## tetragonal CaZrAs in P4/nmm
r2SCAN results
distance to the convex hull: 67 meV atom⁻¹
cohesive energy: 4.62 eV/atom
density of states at the Fermi energy: 0.24 per eV per atom
band value of the electronic specific heat coefficient: 1.68 mJ/(mol K²)
density: 4.89 g/cc

## Y2NBr2Cl in C2/m
r²SCAN+rVV10 results
vibrational entropy at 50 K: 19.8 J/(mol K)
vibrational entropy at 100 K: 64.2 J/(mol K)
vibrational entropy at 200 K: 137.4 J/(mol K)
vibrational entropy at 298 K: 189.0 J/(mol K)
vibrational entropy at 600 K: 288.0 J/(mol K)
vibrational entropy at 1000 K: 363.0 J/(mol K)

## monoclinic Sc6PS3 in P21/m
r2SCAN results
distance to the convex hull: 46 meV atom⁻¹
cohesive energy: 5.23 eV/atom
density of states at the Fermi energy: 0.57 per eV per atom
band value of the electronic specific heat coefficient: 13.5 mJ/(mol K²)
density: 3.42 g/cc

## TiZr3S4Se4 in P3m1, on the lattice of TiW3S4Se4
PBEsol+DMFT results
electronic specific heat coefficient: 9.66 mJ/(mol K²)

## orthorhombic YPd6Cu5 in Cmmm
r2SCAN results
distance to the convex hull: 56 meV atom⁻¹
cohesive energy: 4.33 eV/atom
density of states at the Fermi energy: 0.24 per eV per atom
band value of the electronic specific heat coefficient: 6.7 mJ/(mol K²)
density: 10.05 g/cc

## TlSe-type KInS2
r2SCAN results
constant-volume heat capacity at 50 K: 33.6 J/(mol K)
constant-volume heat capacity at 100 K: 63.2 J/(mol K)
constant-volume heat capacity at 200 K: 86.4 J/(mol K)
constant-volume heat capacity at 298 K: 93.2 J/(mol K)
constant-volume heat capacity at 600 K: 98.0 J/(mol K)
constant-volume heat capacity at 1000 K: 99.2 J/(mol K)

## InAlSb2 in Pmm2
PBEsol results
wavenumber of the lowest-lying optical phonon at the Brillouin zone centre (negative if imaginary): 33.37 cm⁻¹
coefficient of linear expansion at 300 K averaged over the three principal axes: 3.248 10⁻⁶/K
mode-averaged Grüneisen parameter at T = 300 K: 0.383
molar heat capacity at constant pressure and 300 K: 94.16 J/(mol K)
standard entropy at 298.15 K: 158.84 J/(mol K)

## tetragonal HgZnGeS4 in I-4
a learned potential, harmonic, on a structure that the potential relaxed and DFT didn't results
ω_upper/ω_lower of the lowest phonon gap (MLIP, 1 if none): 1.07
vibrational zero-point energy calculated with a machine learning force field: 39.7 meV atom⁻¹
harmonic lattice entropy at 298 K from ML force field phonons: 219.8 J/(mol K)

## orthorhombic Y2Ir2Co in Immm, at 15 GPa
PBEsol+DMFT results
electronic specific heat coefficient: 31.695 mJ/(mol K²)

## a-ZnO-In2O3 (molar ratio 85.1:14.9)
r²SCAN+rVV10 results
remark: a learned potential made the glass
vibrational entropy at 300 K: 2.85 k_B per atom
ZPE: 57.4 meV atom⁻¹

## monoclinic TmWO3(PO4) in P21
PET-OMat, harmonic, on a structure that the potential relaxed and DFT didn't results
ω_upper/ω_lower of the lowest phonon gap (MLIP, 1 if none): 1.02
vibrational zero-point energy calculated with a machine learning force field: 80.4 meV atom⁻¹
harmonic lattice entropy at 298 K from ML force field phonons: 186 J/(mol K)

## orthorhombic V2Fe3Pt3 in Pmmm
r2SCAN results
distance to the convex hull: 31 meV atom⁻¹
cohesive energy: 5.47 eV/atom
density of states at the Fermi energy: 0.52 per eV per atom
band value of the electronic specific heat coefficient: 9.76 mJ/(mol K²)
density: 13.01 g/cc
DFT+SOC formation energy: -0.415 eV/atom

## hexagonal ScAu3Al2 in P63/mmc
r2SCAN results
distance to the convex hull: 60 meV atom⁻¹
cohesive energy: 4.20 eV/atom
density of states at the Fermi energy: 0.27 per eV per atom
band value of the electronic specific heat coefficient: 3.78 mJ/(mol K²)
density: 10.86 g/cc
DFT+SOC formation energy: -0.648 eV/atom

## tetragonal Sc3Ni2Rh in P4/mmm
r2SCAN results
distance to the convex hull: 6 meV atom⁻¹
cohesive energy: 5.13 eV/atom
density of states at the Fermi energy: 0.53 per eV per atom
band value of the electronic specific heat coefficient: 7.50 mJ/(mol K²)
density: 6.17 g/cc

## monoclinic TlAgZrTeSeS in P21/m
r²SCAN+rVV10 results
distance to the convex hull: 12 meV atom⁻¹
cohesive energy: 4.25 eV/atom
density of states at the Fermi energy: 0.04 per eV per atom
band value of the electronic specific heat coefficient: 0.54 mJ/(mol K²)
density: 6.96 g/cc
DFT+SOC formation energy: -0.924 eV/atom

## orthorhombic PdCu5 in Cmmm
r2SCAN results
distance to the convex hull: 2 meV atom⁻¹
cohesive energy: 3.99 eV/atom
density of states at the Fermi energy: 0.29 per eV per atom
band value of the electronic specific heat coefficient: 4.08 mJ/(mol K²)
density: 9.72 g/cc

## trigonal Ba3ZnRu2O9 in P-3m1
r2SCAN results
constant-volume heat capacity at 50 K: 57 J/(mol K)
constant-volume heat capacity at 100 K: 147 J/(mol K)
constant-volume heat capacity at 200 K: 258 J/(mol K)
constant-volume heat capacity at 298 K: 308 J/(mol K)
constant-volume heat capacity at 600 K: 354 J/(mol K)
constant-volume heat capacity at 1000 K: 366 J/(mol K)

## hexagonal Y3PtGa5 in P-62m
r2SCAN results
distance to the convex hull: 13 meV atom⁻¹
cohesive energy: 4.49 eV/atom
density of states at the Fermi energy: 0.23 per eV per atom
band value of the electronic specific heat coefficient: 4.95 mJ/(mol K²)
density: 7.58 g/cc
DFT+SOC formation energy: -0.901 eV/atom

## tetragonal Ba3Fe2O7 in I4/mmm
r²SCAN+U results
distance to the convex hull: 19 meV atom⁻¹
density of states at the Fermi energy: 0.18 per eV per atom
band value of the electronic specific heat coefficient: 5.0 mJ/(mol K²)
density: 6.31 g/cc

## monoclinic AgCuF4 in P21/c
r2SCAN results
vibrational entropy at 50 K: 16.8 J/(mol K)
vibrational entropy at 100 K: 52.8 J/(mol K)
vibrational entropy at 200 K: 118.8 J/(mol K)
vibrational entropy at 298 K: 168.0 J/(mol K)
vibrational entropy at 600 K: 265.2 J/(mol K)
vibrational entropy at 1000 K: 340.2 J/(mol K)

## monoclinic ZnFe(PO4)2 in P21/m
r²SCAN+U results
vibrational entropy at 50 K: 12 J/(mol K)
vibrational entropy at 100 K: 49 J/(mol K)
vibrational entropy at 200 K: 132 J/(mol K)
vibrational entropy at 298 K: 205 J/(mol K)
vibrational entropy at 600 K: 370 J/(mol K)
vibrational entropy at 1000 K: 511 J/(mol K)

## monoclinic BaSnSb2S6 in C2/c
PET-MAD, harmonic, at constant volume, on a structure that the potential relaxed and DFT didn't results
harmonic heat capacity at 298 K by a learned potential: 231 J/(mol K)

## C40 tantalum disilicide in P6422
Eliashberg theory (on r²SCAN's linear response, with PBEsol's spin-orbit correction) results
γ (r2SCAN, with SOC correction if any): 3.15 mJ/(mol K²)
anisotropic Eliashberg Tc (r2SCAN, with any spin-orbit correction): 0.5 K
EPC constant λ: 0.40
isotropic Migdal–Eliashberg critical temperature: 0.4 K
intrinsic London penetration depth from r²SCAN, with any correction for spin-orbit coupling: 64 nm
r2SCAN superconducting coherence length in the clean limit, including any spin-orbit correction: 1079 nm
measured: Sommerfeld coefficient = 3.21 mJ/(mol K²) (low-temperature specific heat), superconducting temperature = 0.35 K (on a single crystal)

## LiBaZr2F11 in I4/m
r2SCAN results
constant-volume heat capacity at 50 K: 56 J/(mol K)
constant-volume heat capacity at 100 K: 142 J/(mol K)
constant-volume heat capacity at 200 K: 261 J/(mol K)
constant-volume heat capacity at 298 K: 314 J/(mol K)
constant-volume heat capacity at 600 K: 357 J/(mol K)
constant-volume heat capacity at 1000 K: 368 J/(mol K)

## amorphous Si55K30Na15 oxide
r²SCAN+rVV10 results
remark: a learned potential made the glass
vibrational entropy at 300 K: 2.36 k_B per atom
ZPE: 84.7 meV atom⁻¹

## NbGe in Immm
PBEsol+DMFT results
electronic specific heat coefficient: 1.424 mJ/(mol K²)

## TaNbZn6 in P4/mmm
PBEsol+DMFT results
electronic specific heat coefficient: 6.384 mJ/(mol K²)

## Y2Ni2Hg in Cmmm
r²SCAN, quasi-harmonic to first order, at constant pressure, with the electrons' part, if any results
heat capacity at constant pressure at 300 K (r2SCAN): 125.5 J/(mol K)

## orthorhombic La2RhSe in Cmcm
r²SCAN+rVV10 results
distance to the convex hull: 75 meV atom⁻¹
cohesive energy: 5.70 eV/atom
density of states at the Fermi energy: 0.77 per eV per atom
band value of the electronic specific heat coefficient: 7.24 mJ/(mol K²)
density: 7.28 g/cc

## monoclinic Eu3VO5(OH)3 in P21/m
r2SCAN results
distance to the convex hull: 0.0 meV atom⁻¹
cohesive energy: 5.30 eV/atom
density of states at the Fermi energy: 0.92 per eV per atom
band value of the electronic specific heat coefficient: 32.4 mJ/(mol K²)
density: 6.08 g/cc

## LaMgZn2Al in I-4m2
r2SCAN results
distance to the convex hull: 8 meV atom⁻¹
cohesive energy: 2.82 eV/atom
density of states at the Fermi energy: 0.48 per eV per atom
band value of the electronic specific heat coefficient: 5.65 mJ/(mol K²)
density: 5.03 g/cc

## Ru3TiAl2 in P-3m1
PET-OMAD-S (machine-learned potential) results
coefficient of linear expansion at 300 K averaged over the three principal axes: 8.036 10⁻⁶/K
mode-averaged Grüneisen parameter at T = 300 K: 1.761
molar heat capacity at constant pressure and 300 K: 136.50 J/(mol K)
standard entropy at 298.15 K: 157.50 J/(mol K)